formula & symmetry & case & expt. & functional & remark & result \\
\hline
AlB2-type YB2 & P6/mmm & +1.5% biaxial strain in the (10-10) plane, other dimensions held & - & PBEsol & - & lowest zone-center optical phonon frequency (negative if imaginary) 338.8 cm⁻¹; λ 0.394; electronic mean free path at T = 300 K 9.267 nm \\
K2UO4 & I4/mmm, No. 139 & - & - & the Bethe-Salpeter equation (on r2SCAN's bands) & - & BSE-calculated electron–hole binding energy of the lowest-lying spin-singlet exciton 1.574 eV; splitting between the lowest singlet and the lowest bright exciton 836 meV; total oscillator strength of the lowest bright exciton 2.28 per nm³; ΔEST 634.7 meV \\
Li2PdAl & F-43m, No. 216 & - & - & PBEsol & - & second-order elastic constant C44 54.48 GPa; νH 0.304; aggregate compressional wave velocity VP 5.182 km s⁻¹; shear sound speed (polycrystalline) 2.749 km s⁻¹; Debye temperature derived from elastic moduli 381.9 K \\
hexagonal GaS & - & 2D sheet, 1 ML & - & LDA & - & E_form -0.70 eV atom⁻¹ \\
rocksalt ScAs & Fm-3m, No. 225 & - & volume 20.39 Å³/atom (diffraction) & PBEsol & - & cell volume per atom 19.9 Å³/atom \\
Sr2MoO5 & C2/m & - & - & PBE & - & calculated electronic band gap 2.53 eV \\
Li4TcO5 & I4/m & - & - & derived from r2SCAN and from harmonic phonons (PBEsol) & - & harmonic volumetric lattice heat capacity CV/V at 298 K (PBEsol) 3.65 MJ/(m³·K) \\
CaHgSn & P63/mmc, No. 194 & - & - & r2SCAN+rVV10 & - & magnetization M 0.00 μB per atom \\
beta1-NiZn & - & - & - & PBE & - & electronic DOS in a window of about ±0.2 eV centered on the Fermi energy 0.296 states/eV per atom \\
RbH & P63/mmc, No. 194 & - & RbH (Fm-3m): optical gap 4.91 eV (at an unstated temperature, by optical transmission) & r²SCAN & - & calculated electronic band gap 3.46 eV \\
GeS & Pca21 & - & - & r2SCAN+D4 & - & calculated difference between the minimum direct gap and the fundamental band gap of the freestanding monolayer 0.00 eV; isolated-layer ionization energy IE (work function if metallic) 5.17 eV; work function difference ΔΦ between the two faces of a free-standing layer 0.00 eV; calculated band gap shift of the free-standing single layer relative to the bulk 1.00 eV; isolated-layer net areal moment density m/A 0 μB per nm² \\
3C-SiC & F-43m & +5.4% shear strain between [001] and [110] & - & PET-OMAD-S (machine-learned potential) & - & strain energy 21.01 meV atom⁻¹; shear component of the stress tensor 12.12 GPa \\
Sr2MnPoO6 & Fm-3m, No. 225 & - & - & r2SCAN+U & - & ρ 6.61 g/cm³; energy above the convex hull of competing phases 58 meV atom⁻¹ \\
Na2SiO3 & Cmc21 & - & formation enthalpy -1520 kJ/mol, or -2.626 eV/atom (298 K) & PBE & - & E_form -2.34 eV atom⁻¹ \\
MgZr2Hg3 & P4/mmm, No. 123 & - & - & r²SCAN & - & ρ 10.75 g/cm³; energy above the convex hull of competing phases -5 meV atom⁻¹; cohesive energy Ec 2.66 eV atom⁻¹; total DOS at the Fermi energy 0.72 per eV per atom \\
SrIBr & Pnma, No. 62 & - & optical gap 5.7 eV (78 K) & HSE06 & - & calculated electronic band gap 4.57 eV \\
hcp Mg & P63/mmc & +3% biaxial strain in the (10-10) plane & - & PBE & - & lowest zone-center optical phonon frequency (negative if imaginary) 101.3 cm⁻¹ \\
WAs2 & C2/m, No. 12 & - & - & PET-OMAD-S (machine-learned potential) & - & B0 149 GPa \\
half-Heusler ScPdSb & F-43m, No. 216 & under 1.5 GPa pressure & - & PBEsol & without LO-TO splitting & highest optical phonon frequency at Γ 224 cm⁻¹ \\
La3CO2I3 & P-1, No. 2 & - & - & r2SCAN+rVV10 & - & ρ 5.64 g/cm³; energy above the convex hull of competing phases 32 meV atom⁻¹; cohesive energy Ec 5.79 eV atom⁻¹ \\
half-Heusler LiMgP & F-43m, No. 216 & - & - & PBEsol & - & lowest zone-center optical phonon frequency (negative if imaginary) 307.2 cm⁻¹; directionally averaged lattice thermal conductivity κL at 300 K 11.04 W/(m K); lattice thermal conductivity (κxx + κyy + κzz)/3 at 300 K with one isotope per element 11.40 W/(m K) \\
CaCuN & P4/mmm, No. 123 & - & - & PBEsol & - & bulk resistivity at room temperature 60.4 μΩ-cm \\
NaAgPo6 & Pm-3m, No. 221 & - & - & r2SCAN+rVV10 & - & ρ 8.69 g/cm³; energy above the convex hull of competing phases 69 meV atom⁻¹; cohesive energy Ec 2.51 eV atom⁻¹; total DOS at the Fermi energy 0.41 per eV per atom \\
CsInCl3 & Fm-3m, No. 225 & gap: G0W0 & - & the Bethe-Salpeter equation (on r2SCAN's bands, from G0W0's gap) & - & calculated optical gap (first bright exciton, based on the G₀W₀ band gap) 3.27 eV \\
Hf2ClF7 & Pm & - & - & rev-vdW-DF2 & - & ρ 5.39 g/cm³; energy above the convex hull of competing phases 84 meV atom⁻¹ \\
LaAlGe & I41md & at 0.5 GPa & - & PBEsol & doubtful & electronic DOS in a window of about ±0.2 eV centered on the Fermi energy 0.181 states/eV per atom \\
NaPTeO5 & P-1 & - & - & r²SCAN & - & ρ 4.09 g/cm³; energy above the convex hull of competing phases -36 meV atom⁻¹; cohesive energy Ec 4.55 eV atom⁻¹ \\
NaCl-type SrS & - & under +3% shear between [001] and [110] & - & GLLB-SC & - & mh* (harmonic average over directions) 0.701 mₑ \\
Na2PtH6 & I4/mmm, No. 139 & - & - & r²SCAN & - & cell volume per atom 12.6 Å³/atom \\
NaTlSe2 & R-3m, No. 166 & - & - & HSEsol & - & calculated Eg (direct) 0.99 eV; ρ 6.52 g/cm³; energy above the convex hull of competing phases 39 meV atom⁻¹ \\
Mn2Ni2GaSb & P4/nmm, No. 129 & - & - & the learned potential PET-OMATPES, at its own relaxed structure and not DFT's & - & MLIP-relaxed volume 14.24 Å³/atom; formation energy from a machine learning potential at its own optimized geometries -0.236 eV atom⁻¹; MLIP energy above competing phases (MLIP-relaxed structures) 183 meV atom⁻¹ \\
K2PtBr4 & P4/mmm, No. 123 & - & - & HSE06 & - & calculated electronic band gap 2.75 eV \\